DFT results

Compound	Symmetry	System	Theory	Remark	Result	measured
tungsten diselenide (WSe₂)	R3̄m, rhombohedral	-	rev-vdW-DF2	-	mean atomic volume 20.2 Å³/atom	WSe2 (P63/mmc): volume = 20.15 Å³/atom (diffraction)
a-Ti₀.₈Hf₀.₂O₂ deposited on 4H-SiC	-	-	r2SCAN with hybrid band edges	a learned potential made the glass	valence band step from Ti₀.₈Hf₀.₂O₂ to 4H-SiC 2.02 eV	-
LaYBi2	R-3m	-	HSE06 hybrid DFT	-	calculated Eg 0.00 eV	-
Ag₂ScGaS₄	I4̄, tetragonal	-	r2SCAN meta-GGA	-	elastic constant C16 0.0 GPa	-
Fe₃Ni₂Rh₃	Immm, orthorhombic	-	r2SCAN meta-GGA	-	μ_Ni 0.90 μB	-
Lu₄Pd₃PtBi₄	P4̄3m, cubic	-	PET-OMat-S (machine-learned potential)	without LO-TO splitting	top zone-centre optical mode 140 cm^-1	-
NaCl-type yttrium arsenide	-	-	r2SCAN+rVV10	-	mean atomic volume 24.4 Å³/atom	volume = 24.21 Å³/atom (diffraction)
Fe₂Ir	Cmcm, orthorhombic	-	SevenNet-0 (machine-learned potential)	not the ground state	mean atomic volume 12.2 Å³/atom	-
calcium magnesium silicide (CaMgSi)	Pnma, orthorhombic	(101) face, CaSi-terminated, with Ca beneath	r2SCAN meta-GGA	-	γ_surf 0.91 J/m2	-
Cu₂CdSiTeSe₃	Cm, monoclinic	substitutional In on the Cd site, in the growth that favours it most	r2SCAN with HSE06 band edges	-	formation energy at the VBM for charge state +1 -0.14 eV; formation energy at the VBM for charge state 0 1.02 eV; formation energy at the VBM for charge state -1 2.36 eV	-
Rb₃P₂Br₉	P3̄m1, trigonal	-	HSE06 hybrid DFT	-	calculated smallest direct gap 2.04 eV; calculated band gap with SOC 2.02 eV	-
La₃BiO₄Se₃	Amm2, orthorhombic	-	r2SCAN meta-GGA	-	maximum Pockels coefficient r_max 25.8 pm/V; largest EO figure of merit n³r 401 pm/V; highest n³r normalized by the relative permittivity in the field direction 23.1 pm/V	-
α-quartz germanium dioxide	-	Na interstitial migration, q = +1	HSE06 hybrid DFT	1 of the search's elastic bands or relaxations gave no result, which could hide a lower path	migration barrier height along [0 0 1] 0.08 eV	-
Ti₆PdAs₂	P6̄2m, hexagonal	-	r2SCAN meta-GGA	-	Ti 3d partial density of states at the Fermi level per eV per Ti atom 1.08; Pd 4d partial density of states at the Fermi level per eV per Pd atom 0.15; As 4s partial density of states at the Fermi level per eV per As atom 0.006; As 4p partial density of states at the Fermi level per eV per As atom 0.056	-
zinc blende cadmium selenide	F4̄3m, cubic	-	HSE06+D3	-	magnetic moment 0.00 μ_B/atom	-
Sr₂AcNpN₄	P2/m, monoclinic	-	HSE06 hybrid DFT	-	calculated Eg 1.17 eV	-
crystalline Hf₃Al on an a-HfSiO₄ substrate, interfacial oxygen 2 nm⁻²	-	-	r2SCAN meta-GGA	a learned potential made the glass	work function Φ of the detached electrode 3.904 eV; ideal work of separation with unrelaxed surfaces 2.611 J/m2	-
LiFeZrSnO₆	R3, rhombohedral	-	G0W0+BSE	not the ground state	binding energy Eb of the lowest-energy direct exciton 0.968 eV; E_opt (first bright exciton) 3.441 eV; n at 589 nm including e–h interaction 2.140	-
Rb₂Cu₂ThS₄	C2/m, monoclinic	-	r2SCAN meta-GGA	-	E_f -1.42 eV atom⁻¹	-
Ca₉CdO₁₀	C2/m, monoclinic	substitutional Co on the Cd site	r2SCAN with HSE06 band edges	further charges may be stable	number of unpaired electrons in the +2 charge state 3; number of unpaired electrons in the +1 charge state 4; number of unpaired electrons in the 0 charge state 3; number of unpaired electrons in the -1 charge state 2	-
CaBi₂F₁₂	P1̄, triclinic	-	r2SCAN+rVV10	-	shortest Bi–F bond length 1.96 angstrom; shortest Ca–F bond length 2.25 angstrom	-
Na₂MgBr₂Cl₂	I4/mmm, tetragonal	-	PET-MAD-S 1.6 (machine-learned potential)	without LO-TO splitting	top zone-centre optical mode 332 cm^-1	-
silver subfluoride (Ag₂F)	-	-	r2SCAN meta-GGA	-	imaginary dielectric function ε2 (interband only) at 0.5 eV 0.00; imaginary dielectric function ε2 (interband only) at 0.75 eV 0.00; imaginary dielectric function ε2 (interband only) at 1 eV 0.00; imaginary dielectric function ε2 (interband only) at 1.25 eV 0.00; imaginary dielectric function ε2 (interband only) at 1.5 eV 0.00; imaginary dielectric function ε2 (interband only) at 2 eV 0.00	-
Ni₄Zn	-	(110) slab, about 12 Å thick ({210} on the underlying cubic axes), with Co for the outermost Ni	HISS	doubtful	work function 3.88 eV	-
LaMgPd₅P₂	P4/mmm, tetragonal	-	r2SCAN meta-GGA	-	mean Bader charge on lanthanum atoms 1.66 e; mean Bader charge on magnesium atoms 1.60 e; mean Bader charge on palladium atoms -0.47 e; mean Bader charge on phosphorus atoms -0.46 e	-
Zr₄Cu₃Ga	Pmm2, orthorhombic	-	r2SCAN meta-GGA	-	n(Zr 4d) per atom summed over filled states 3.1; DOS-weighted average of E − EF over occupied Zr 4d states -1.73 eV; n(Cu 3d) per atom summed over filled states 9.6; DOS-weighted average of E − EF over occupied Cu 3d states -3.55 eV; n(Ga 4s) per atom summed over filled states 1.2; DOS-weighted average of E − EF over occupied Ga 4s states -6.69 eV	-
Ba₂Au₃InGe₄	P4̄m2, tetragonal	-	r2SCAN meta-GGA	-	L* value 77; CIE a* -1; colour coordinate b* 3; chroma C* 3	-
Mg₇In₅	C2/m, monoclinic	-	r2SCAN meta-GGA	-	mean Bader atomic volume of magnesium 10.0 Å³; mean Bader atomic volume of indium 41.4 Å³	-
cadmium selenate (CdSeO₄)	Pmn2₁, orthorhombic	(100) face, 6.6 Å film	r2SCAN meta-GGA	-	γ_surf 0.44 J/m2	-
HfTi₂	Cmcm, orthorhombic	-	r2SCAN meta-GGA	-	Hf 5d partial density of states at the Fermi level per eV per Hf atom 0.53; Ti 3d partial density of states at the Fermi level per eV per Ti atom 0.92	-
C₃₀H₃₆Br₂N₂O₄	P1̄, triclinic	-	r2SCAN + SOC	-	energy separation of the spin-split valence bands 0.00 meV; linear-in-k valence-band spin-splitting parameter 0.00 eV Å; spin splitting of the conduction band 0.00 meV; SOC-induced spin-splitting parameter α (conduction band) 0.00 eV Å	-
lanthanum diarsenide (LaAs₂)	P2₁/c, monoclinic	n-type carriers	HSE06 + SOC	-	peak relaxation-time-normalized power factor at 300 K 6.9 ×10¹⁰ W/(m K² s); peak relaxation-time-normalized power factor at 600 K 17 ×10¹⁰ W/(m K² s); peak relaxation-time-normalized power factor at 900 K 28 ×10¹⁰ W/(m K² s)	-